Calculated properties

We ran HSE on Ga2ZnBr4 (Fddd) and found that its calculated band gap is 3.6 eV.
We ran GGA-PBEsol on alpha-GeTe (R3m) (-3% (0001) biaxial strain) and found that its bulk modulus is 45 GPa. Experimentally, unstrained GeTe (R3m) has a bulk modulus of 49.9 GPa.
When the (010) face of monoclinic NbYO4 (t_film = 16.4 Å) is calculated with HSE06@PBE, the calculated band gap is 5.3 eV. In the lab, bulk NbYO4 (monoclinic fergusonite, C2/c) shows a band gap of 4.55 eV (powder, UV-vis diffuse reflectance).
When zinc-blende SiGe is calculated with mBJ, the mean electron mass is 0.29 electron masses.
We ran GGA-PBE on MgBeB (F-43m) and found that its shear modulus is 18 GPa and its Young's modulus is 52 GPa.
We ran r²SCAN on SrPd3H (P4mm) (element: H) and found that its mean binding energy of the H is 0.53 eV per atom, its swelling with the H, against the emptied crystal is 2.4 %, its energy above rivals with all the H removed is 169 meV per atom, its size of the swelling with its H is 2.4 % and its mean binding energy of H is 0.53 eV.
We ran r2SCAN+rVV10 on YTlSe2 (P63/mmc) and found that its density is 6.56 g/cm³, its energy above competing phases is -54 meV/atom and its cohesive energy is 4.63 eV/atom. Experiment gives YTlSe2 (monoclinic) a density of 6.34 g/cm³ (X-ray).
When B1 KI (at 3 GPa) is calculated with GGA-PBE, the shear modulus (Hill average) is 7.93 GPa, the Young's modulus (Hill average) is 21.45 GPa, the elastic constant C11 is 58.39 GPa, the elastic constant C12 is 6.93 GPa and the elastic constant C44 is 2.58 GPa. In experiments on KI (Fm-3m) at ambient pressure, the shear modulus is 6.21 GPa, the Young's modulus is 14 GPa, the C11 is 26.7 GPa (adiabatic) and the C12 is 4.5 GPa (ultrasonic pulse technique). In experiments on KI (cubic, Fm-3m) at ambient pressure, the C44 is 3.64 GPa (single crystal, 300 K).
When Dion–Jacobson layered perovskite Nb3Ba2CsO10 is calculated with r²SCAN, the energy of formation is -3.1 eV per atom.
We ran r²SCAN on MoTaScO7 (P31c) and found that its density is 3.47 g/cm³, its energy above competing phases is 113 meV/atom and its cohesive energy is 6.57 eV/atom.
When Li-doped CuI (10^18.5 cm⁻³) grown at 250 °C with an anion share of 0.7 is calculated with VASP (PBEsol with hybrid band edges), the log10 of the holes per cm³ is 18.75, the acceptor level is 0.150 eV, the log10 of the compensating charge per cm³ is 17.16 and the supersaturation is -0.288 eV.
When Li2Ba (P6/mmm) is calculated with r²SCAN, the net moment is 0.0 μB per atom.
We ran GGA-PBE on ZrNa2Te3 (C2/m) and found that its net moment is 0.0 μB per atom.
We ran GGA-PBEsol on zinc-blende GaSb (+2% axial strain in the [001] direction) and found that its elastic Debye temperature is 253.2 K. In the lab, unstrained GaSb (zincblende, F-43m) shows a Debye temperature of 266 K (300 K).
We ran r²SCAN on CuRhZr2 (Fm-3m) and found that its net moment is 0.0 μB per atom.
When Be2MgCaSe4 (I-4) is calculated with HSE, the volume is 23 Å³ per atom.
We ran r²SCAN on rock-salt ScP and found that its resistivity at 300 K is 15 μΩ cm.
When V3AsN (Cmcm) (double counting: fixed, kelvin: 600) is calculated with PBEsol+DMFT at 600 K with a fixed double counting, the magnetic ions' share of the states at the poorer edge of the gap by DMFT, taken as 0 if there is no gap or a wide band sets it is 0.0 %.
We ran r2SCAN+D3(BJ)-ATM on a two-dimensional structure of GaInSTe (two monolayers stacked with a 180° twist, sulfur over hollow sites) and found that its calculated band gap is 1.4 eV.
When γ-TiAl (P4/mmm) (at 5 GPa) is calculated with GGA-PBEsol, the lowest optical phonon at the zone centre (negative if imaginary) is 285.1 cm⁻¹, the resistivity from phonons at 300 K (in the basal plane) is 15.43 μΩ cm, the resistivity from phonons at 300 K (along c) is 29.04 μΩ cm, the electron-phonon coupling constant λ is 0.436 and the electrons' mean free path at 300 K is 5.354 nm. Measurements on TiAl (phase not stated) at ambient pressure find a resistivity of 48.5 μΩ cm (fused sample).
When wurtzite ZnO (P63mc) is calculated with r²SCAN, the mean electron mass is 0.19 electron masses. Experiment gives ZnO (P63mc) an electron mass of 0.26 m_e (average over directions if wurtzite).
We ran r2SCAN+U on MnCsF4 (P4/mmm) and found that its energy of formation is -3.0 eV per atom.
When LaI3 (P63/m) is calculated with r²SCAN, the calculated least direct gap is 2.59 eV.
When rock-salt TiC (Fm-3m) (-1.5% uniaxial strain along [111], other dimensions held) is calculated with GGA-PBEsol, the density of states within about 0.2 eV of the Fermi level is 0.148 states/eV per atom, the Drude plasma energy (mean over directions) is 3.634 eV, the Drude plasma energy (in the basal plane) is 3.558 eV, the Drude plasma energy (along c) is 3.781 eV, the resistivity times mean free path, ρλ (mean over directions) is 23.34 10⁻¹⁶ Ω m² and the resistivity times mean free path, ρλ (in the basal plane) is 24.69 10⁻¹⁶ Ω m².
When InTlCs2Te4 (I-42m) is calculated with r2SCAN+rVV10, the shear modulus is 11 GPa and the Young's modulus is 28 GPa.
We ran r²SCAN on BaBeSi2O6 (Cc) and found that its density is 4.08 g/cm³, its energy above competing phases is 96 meV/atom and its cohesive energy is 6.29 eV/atom.
When LiBeP (P4/nmm) is calculated with PET-OMAD-S (machine-learned potential), the volume is 13 Å³ per atom. As measured, LiBeP (P4/nmm) has a volume of 13.15 Å³/atom (diffraction).
When Fe2Rb7F11 (I4/mmm) is calculated with r2SCAN+U, the density is 3.98 g/cm³.
We ran r2SCAN+SOC on Sn-site Al in SnSi3 (R-3m) (1 in every 8 substituted) and found that its density of states within about 0.4 eV of the Fermi level is 0.083 states/eV per atom.
We ran r²SCAN on Ca2BC3N3 (P1) and found that its density is 1.95 g/cm³, its energy above competing phases is 536 meV/atom and its cohesive energy is 5.66 eV/atom.
We ran r²SCAN on AlLiF4 (I41md) and found that its density is 3.22 g/cm³ and its cohesive energy is 5.07 eV/atom.
When ZnCs3Br5 (I4/mcm) is calculated with GGA-PBE, the energy of formation is -1.6 eV per atom.